DFT results

1. AuCrS₂ [R3̄m], at 600 K: r2SCAN lattice heat conductivity 9.6 W/(m K), isotopically pure κph 9.7 W/(m K), phonon thermal conductivity for a grain size of 100 nm 6.2 W/(m K), phonon thermal diffusivity 4.6 mm²/s, constant-volume heat capacity 2.08 MJ/(m³ K), heat-capacity-weighted anharmonic linewidth (% of frequency) 3.0
2. Mn₄P₆ON₁₂ [I4̄3m], at 600 K: r2SCAN lattice heat conductivity 13 W/(m K), isotopically pure κph 14 W/(m K), phonon thermal conductivity for a grain size of 100 nm 6.2 W/(m K), phonon thermal diffusivity 4.4 mm²/s, constant-volume heat capacity 2.97 MJ/(m³ K), heat-capacity-weighted anharmonic linewidth (% of frequency) 1.8
3. pyrochlore Nd₂Sn₂O₇, at 600 K: r2SCAN lattice heat conductivity 3.0 W/(m K), isotopically pure κph 3.0 W/(m K), phonon thermal conductivity for a grain size of 100 nm 2.1 W/(m K), phonon thermal diffusivity 1.0 mm²/s, constant-volume heat capacity 2.85 MJ/(m³ K), heat-capacity-weighted anharmonic linewidth (% of frequency) 5.8
4. Ba₂B₂O₅ [P2₁/c], at 300 K: r2SCAN lattice thermal conductivity κL in the a direction 1.9 W/(m K), b-axis lattice thermal conductivity 1.5 W/(m K), c-axis phonon thermal conductivity kph 1.3 W/(m K)
5. FeIn₂Se₄ [I4̄2m], at 600 K: r2SCAN+rVV10 lattice thermal conductivity κL in the a direction 2.4 W/(m K), b-axis lattice thermal conductivity 2.4 W/(m K), c-axis phonon thermal conductivity kph 2.4 W/(m K)
6. Ca₂RhTiO₆ [P2₁/c], at 300 K: r2SCAN lattice heat conductivity 6.4 W/(m K), isotopically pure κph 6.4 W/(m K), phonon thermal conductivity for a grain size of 100 nm 4.5 W/(m K), phonon thermal diffusivity 2.2 mm²/s, constant-volume heat capacity 2.93 MJ/(m³ K), heat-capacity-weighted anharmonic linewidth (% of frequency) 2.5
7. Ba₂CaCuGa₂F₁₄ [C2/c], at 300 K: r2SCAN lattice heat conductivity 1.2 W/(m K), isotopically pure κph 1.2 W/(m K), phonon thermal conductivity for a grain size of 100 nm 1.1 W/(m K), phonon thermal diffusivity 0.47 mm²/s, constant-volume heat capacity 2.64 MJ/(m³ K), heat-capacity-weighted anharmonic linewidth (% of frequency) 4.2
8. Sc₂TiO₅ [Cmc2₁], at 300 K: r2SCAN lattice heat conductivity 8.8 W/(m K), isotopically pure κph 8.9 W/(m K), phonon thermal conductivity for a grain size of 100 nm 5.7 W/(m K), phonon thermal diffusivity 3.6 mm²/s, constant-volume heat capacity 2.47 MJ/(m³ K), heat-capacity-weighted anharmonic linewidth (% of frequency) 2.4
9. CrGeVO₆ [P4₂nm], at 300 K: r2SCAN+U lattice heat conductivity 10 W/(m K), isotopically pure κph 10 W/(m K), phonon thermal conductivity for a grain size of 100 nm 7.1 W/(m K), phonon thermal diffusivity 3.3 mm²/s, constant-volume heat capacity 3.04 MJ/(m³ K), heat-capacity-weighted anharmonic linewidth (% of frequency) 2.0
10. LaSe₂ [P2₁/c], at 300 K: r2SCAN+rVV10 lattice thermal conductivity κL in the a direction 2.6 W/(m K), b-axis lattice thermal conductivity 2.7 W/(m K), c-axis phonon thermal conductivity kph 2.4 W/(m K)
11. Ba₉Ge₄O [I4/m], at 300 K: r2SCAN lattice thermal conductivity κL in the a direction 0.44 W/(m K), b-axis lattice thermal conductivity 0.44 W/(m K), c-axis phonon thermal conductivity kph 0.70 W/(m K)
12. half-Heusler HfNiSi, at 600 K: r2SCAN lattice heat conductivity 14 W/(m K), isotopically pure κph 14 W/(m K), phonon thermal conductivity for a grain size of 100 nm 5.6 W/(m K), phonon thermal diffusivity 5.4 mm²/s, constant-volume heat capacity 2.54 MJ/(m³ K), heat-capacity-weighted anharmonic linewidth (% of frequency) 1.1
13. ScAlO₃ perovskite, at 300 K: r2SCAN lattice thermal conductivity κL in the a direction 12 W/(m K), b-axis lattice thermal conductivity 11 W/(m K), c-axis phonon thermal conductivity kph 13 W/(m K)
14. Mg₃₁ZnO₃₂ [Pm3̄m], at 600 K: r2SCAN lattice heat conductivity 17 W/(m K), isotopically pure κph 17 W/(m K), phonon thermal conductivity for a grain size of 100 nm 10 W/(m K), phonon thermal diffusivity 4.0 mm²/s, constant-volume heat capacity 4.11 MJ/(m³ K), heat-capacity-weighted anharmonic linewidth (% of frequency) 2.2
15. TaMnFeGe [F4̄3m], at 600 K: r2SCAN lattice heat conductivity 10 W/(m K), isotopically pure κph 11 W/(m K), phonon thermal conductivity for a grain size of 100 nm 7.5 W/(m K), phonon thermal diffusivity 3.2 mm²/s, constant-volume heat capacity 3.19 MJ/(m³ K), heat-capacity-weighted anharmonic linewidth (% of frequency) 0.79
16. Zr₃SnO₈ [P4̄3m], at 600 K: r2SCAN lattice heat conductivity 2.4 W/(m K), isotopically pure κph 2.4 W/(m K), phonon thermal conductivity for a grain size of 100 nm 2.3 W/(m K), phonon thermal diffusivity 0.71 mm²/s, constant-volume heat capacity 3.40 MJ/(m³ K), heat-capacity-weighted anharmonic linewidth (% of frequency) 7.7
17. InAl₂Sb₃ [Cc], at 300 K: r2SCAN+rVV10 lattice thermal conductivity κL in the a direction 16 W/(m K), b-axis lattice thermal conductivity 15 W/(m K), c-axis phonon thermal conductivity kph 15 W/(m K)
18. La2TeO6 [P212121], at 600 K: r2SCAN lattice thermal conductivity κL in the a direction 1.8 W/(m K), b-axis lattice thermal conductivity 1.7 W/(m K), c-axis phonon thermal conductivity kph 1.6 W/(m K)
19. HfFeRhAl [F4̄3m], at 600 K: r2SCAN lattice heat conductivity 8.9 W/(m K), isotopically pure κph 9.0 W/(m K), phonon thermal conductivity for a grain size of 100 nm 5.5 W/(m K), phonon thermal diffusivity 3.2 mm²/s, constant-volume heat capacity 2.81 MJ/(m³ K), heat-capacity-weighted anharmonic linewidth (% of frequency) 1.0
20. infinite-layer LaNiO₂, at 600 K: r2SCAN+U lattice thermal conductivity κL in the a direction 3.6 W/(m K), b-axis lattice thermal conductivity 3.6 W/(m K), c-axis phonon thermal conductivity kph 2.9 W/(m K)
21. BaLa2Sc2O7 [P42/mnm], at 300 K: r2SCAN lattice heat conductivity 3.4 W/(m K), isotopically pure κph 3.4 W/(m K), phonon thermal conductivity for a grain size of 100 nm 2.5 W/(m K), phonon thermal diffusivity 1.4 mm²/s, constant-volume heat capacity 2.36 MJ/(m³ K), heat-capacity-weighted anharmonic linewidth (% of frequency) 3.2
22. quartz-type BPO₄ [P3₁21], at 300 K: r2SCAN lattice heat conductivity 14 W/(m K), isotopically pure κph 14 W/(m K), phonon thermal conductivity for a grain size of 100 nm 9.4 W/(m K), phonon thermal diffusivity 6.3 mm²/s, constant-volume heat capacity 2.28 MJ/(m³ K), heat-capacity-weighted anharmonic linewidth (% of frequency) 1.1
23. MgTiNi₂Sb₂ [I4̄2d], at 300 K: r2SCAN lattice heat conductivity 11 W/(m K), isotopically pure κph 11 W/(m K), phonon thermal conductivity for a grain size of 100 nm 6.1 W/(m K), phonon thermal diffusivity 4.9 mm²/s, constant-volume heat capacity 2.17 MJ/(m³ K), heat-capacity-weighted anharmonic linewidth (% of frequency) 0.55 [experimental value: MgTiNi2Sb2 (alloy, F-43m): thermal conductivity = 2.6 W/(m K) (300 K, less the electrons' part)]
24. Na₄FePtO₆ [C2], at 600 K: r2SCAN+U lattice heat conductivity 2.6 W/(m K), isotopically pure κph 2.6 W/(m K), phonon thermal conductivity for a grain size of 100 nm 2.2 W/(m K), phonon thermal diffusivity 0.74 mm²/s, constant-volume heat capacity 3.54 MJ/(m³ K), heat-capacity-weighted anharmonic linewidth (% of frequency) 4.8